{"compound": "CsYBe2F8", "space_group": "R32", "method": "r2SCAN meta-GGA", "energy above the hull (EAH) [meV atom⁻¹]": 55, "crystal binding energy relative to isolated atoms [eV atom⁻¹]": 5.36, "calculated density [g/cm^3]": 3.36}
{"compound": "rhombohedral potassium barium cadmium hydride (K2BaCd2H8)", "space_group": "R-3m", "method": "r2SCAN meta-GGA", "energy above the hull (EAH) [meV atom⁻¹]": 0.0, "crystal binding energy relative to isolated atoms [eV atom⁻¹]": 2.17, "calculated density [g/cm^3]": 3.48}
{"compound": "monoclinic cesium silver yttrium bromide (CsAgYBr6)", "space_group": "C2", "method": "r2SCAN+rVV10", "energy above the hull (EAH) [meV atom⁻¹]": 81, "crystal binding energy relative to isolated atoms [eV atom⁻¹]": 3.39, "calculated density [g/cm^3]": 3.86}
{"compound": "trigonal iron titanium ruthenium oxide (FeTiRuO6)", "space_group": "P-31c", "method": "r2SCAN+U", "energy above the hull (EAH) [meV atom⁻¹]": 46, "calculated density [g/cm^3]": 5.34}
{"compound": "trigonal lithium indium uranium bromide (LiInUBr6)", "space_group": "P-31c", "method": "r2SCAN+U", "energy above the hull (EAH) [meV atom⁻¹]": 56, "calculated density [g/cm^3]": 4.40}
{"compound": "monoclinic barium magnesium molybdenum oxide (Ba3MgMo2O9)", "space_group": "C2", "method": "r2SCAN+U", "energy above the hull (EAH) [meV atom⁻¹]": 12, "calculated density [g/cm^3]": 6.34}
{"compound": "triclinic C34H20F4O2", "space_group": "P-1", "method": "r2SCAN+rVV10", "energy above the hull (EAH) [meV atom⁻¹]": 255, "crystal binding energy relative to isolated atoms [eV atom⁻¹]": 5.45, "calculated density [g/cm^3]": 1.54}
{"compound": "Na2LiAcBr6", "space_group": "R3", "method": "r2SCAN+rVV10", "energy above the hull (EAH) [meV atom⁻¹]": 83, "crystal binding energy relative to isolated atoms [eV atom⁻¹]": 3.60, "calculated density [g/cm^3]": 4.09, "formation energy with SOC [eV atom⁻¹]": -1.937}
{"compound": "monoclinic ordered In0.5Al0.5F2", "space_group": "C2/m", "method": "r2SCAN+rVV10", "energy above the hull (EAH) [meV atom⁻¹]": 76, "crystal binding energy relative to isolated atoms [eV atom⁻¹]": 4.82, "calculated density [g/cm^3]": 4.03}
{"compound": "La6CoSn2S14", "space_group": "P3", "method": "r2SCAN meta-GGA", "energy above the hull (EAH) [meV atom⁻¹]": 11, "crystal binding energy relative to isolated atoms [eV atom⁻¹]": 5.13, "calculated density [g/cm^3]": 4.69, "formation energy with SOC [eV atom⁻¹]": -1.821, "expt.": "La3Co0.5SnS7 (alloy, hexagonal, P63): density = 4.782 g/cm³ (calculated from lattice parameters)"}
{"compound": "triclinic C17H12BrNO", "space_group": "P-1", "method": "r2SCAN+rVV10", "energy above the hull (EAH) [meV atom⁻¹]": 212, "crystal binding energy relative to isolated atoms [eV atom⁻¹]": 5.32, "calculated density [g/cm^3]": 1.69}
{"compound": "tetragonal Mg3S2O10H2", "space_group": "P43212", "method": "r2SCAN meta-GGA", "energy above the hull (EAH) [meV atom⁻¹]": 0.0, "crystal binding energy relative to isolated atoms [eV atom⁻¹]": 4.67, "calculated density [g/cm^3]": 2.77}
{"compound": "Rb3MnF5", "space_group": "I4/mcm", "method": "r2SCAN+U", "energy above the hull (EAH) [meV atom⁻¹]": 84, "calculated density [g/cm^3]": 3.84}
{"compound": "monoclinic PdSiSe3", "space_group": "C2/m", "method": "r2SCAN+rVV10", "energy above the hull (EAH) [meV atom⁻¹]": 0.0, "crystal binding energy relative to isolated atoms [eV atom⁻¹]": 3.93, "calculated density [g/cm^3]": 5.17}
{"compound": "Li2SrCl4", "space_group": "I-42d", "method": "r2SCAN meta-GGA", "energy above the hull (EAH) [meV atom⁻¹]": 36, "crystal binding energy relative to isolated atoms [eV atom⁻¹]": 3.82, "calculated density [g/cm^3]": 2.48}
{"compound": "orthorhombic strontium magnesium hydride (SrMgH4)", "space_group": "Cmc21", "method": "r2SCAN meta-GGA", "energy above the hull (EAH) [meV atom⁻¹]": 0.0, "crystal binding energy relative to isolated atoms [eV atom⁻¹]": 2.63, "calculated density [g/cm^3]": 2.59}
{"compound": "triclinic KNpS2O8", "space_group": "P-1", "method": "r2SCAN meta-GGA", "energy above the hull (EAH) [meV atom⁻¹]": 0.0, "crystal binding energy relative to isolated atoms [eV atom⁻¹]": 5.02, "calculated density [g/cm^3]": 4.88, "formation energy with SOC [eV atom⁻¹]": -2.173}
{"compound": "KSbO3-type Ru3Bi3O11", "method": "r2SCAN meta-GGA", "remark": "One compound that might be among its lowest competing phases, Bi15Ru16O55 (from the Materials Project, space group Cm, with 172 atoms in its primitive cell), went uncalculated, so the energy above the hull may be too low", "energy above the hull (EAH) [meV atom⁻¹]": 0.0}
{"compound": "triclinic K2Cu3Se4O12", "space_group": "P-1", "method": "r2SCAN meta-GGA", "energy above the hull (EAH) [meV atom⁻¹]": 0.0, "crystal binding energy relative to isolated atoms [eV atom⁻¹]": 3.79, "calculated density [g/cm^3]": 4.18}
{"compound": "tetragonal Cd2SbAt", "space_group": "I-42d", "method": "r2SCAN+rVV10", "energy above the hull (EAH) [meV atom⁻¹]": 40, "calculated density [g/cm^3]": 6.03, "formation energy with SOC [eV atom⁻¹]": -0.161}
{"compound": "Pb5Cu2Cl12", "space_group": "C2/m", "method": "r2SCAN+rVV10", "energy above the hull (EAH) [meV atom⁻¹]": 74, "crystal binding energy relative to isolated atoms [eV atom⁻¹]": 3.30, "calculated density [g/cm^3]": 5.12, "formation energy with SOC [eV atom⁻¹]": -1.134}
{"compound": "triclinic UCs2Cl4F2", "space_group": "P-1", "method": "r2SCAN+U", "energy above the hull (EAH) [meV atom⁻¹]": 10, "calculated density [g/cm^3]": 4.14}
{"compound": "orthorhombic ThK2Te3O12", "space_group": "Pnma", "method": "r2SCAN meta-GGA", "energy above the hull (EAH) [meV atom⁻¹]": 0.0, "crystal binding energy relative to isolated atoms [eV atom⁻¹]": 4.52, "calculated density [g/cm^3]": 5.56, "formation energy with SOC [eV atom⁻¹]": -1.810}
{"compound": "SnSbF5", "space_group": "Cc", "method": "r2SCAN meta-GGA", "energy above the hull (EAH) [meV atom⁻¹]": 33, "crystal binding energy relative to isolated atoms [eV atom⁻¹]": 3.88, "calculated density [g/cm^3]": 4.68, "formation energy with SOC [eV atom⁻¹]": -2.409}
{"compound": "triclinic C12H20Cl2N2OPt", "space_group": "P-1", "method": "r2SCAN+rVV10", "energy above the hull (EAH) [meV atom⁻¹]": 163, "crystal binding energy relative to isolated atoms [eV atom⁻¹]": 4.45, "calculated density [g/cm^3]": 2.25, "formation energy with SOC [eV atom⁻¹]": -0.227}
{"compound": "orthorhombic SrOHAt", "space_group": "Pnma", "method": "r2SCAN meta-GGA", "energy above the hull (EAH) [meV atom⁻¹]": 0.0, "calculated density [g/cm^3]": 5.51, "formation energy with SOC [eV atom⁻¹]": -1.881}
{"compound": "tetragonal CrMgSi4O10", "space_group": "P4/ncc", "method": "r2SCAN+U", "energy above the hull (EAH) [meV atom⁻¹]": 55, "calculated density [g/cm^3]": 3.00}
{"compound": "rock-salt BaS", "space_group": "Fm-3m", "method": "r2SCAN+rVV10", "energy above the hull (EAH) [meV atom⁻¹]": 0.0, "crystal binding energy relative to isolated atoms [eV atom⁻¹]": 5.10, "calculated density [g/cm^3]": 4.31, "expt.": "cohesive energy = 918 kJ/mol (heats of formation), density = 4.36 g/cm³"}
{"compound": "triclinic C18H4F10N2O", "space_group": "P1", "method": "r2SCAN+rVV10", "energy above the hull (EAH) [meV atom⁻¹]": 379, "crystal binding energy relative to isolated atoms [eV atom⁻¹]": 5.35, "calculated density [g/cm^3]": 1.96}
{"compound": "cubic calcium telluride (CaTe)", "space_group": "Pm-3m", "method": "r2SCAN+rVV10", "energy above the hull (EAH) [meV atom⁻¹]": 348, "crystal binding energy relative to isolated atoms [eV atom⁻¹]": 3.94, "calculated density [g/cm^3]": 4.70, "formation energy with SOC [eV atom⁻¹]": -1.571, "expt.": "CaTe (B1, Fm-3m): density = 4.33 g/cm³; CaTe (Fm-3m): cohesive energy = 662 kJ/mol (heats of formation), formation enthalpy = -63 kcal/mol"}
{"compound": "trigonal potassium nickel plutonium bromide (KNiPuBr6)", "space_group": "P-31c", "method": "r2SCAN+U", "energy above the hull (EAH) [meV atom⁻¹]": 44, "calculated density [g/cm^3]": 4.39}
{"compound": "Cs2Cu2HfTe4", "space_group": "C222", "method": "r2SCAN+rVV10", "energy above the hull (EAH) [meV atom⁻¹]": 0.0, "crystal binding energy relative to isolated atoms [eV atom⁻¹]": 3.83, "calculated density [g/cm^3]": 6.07, "formation energy with SOC [eV atom⁻¹]": -0.879}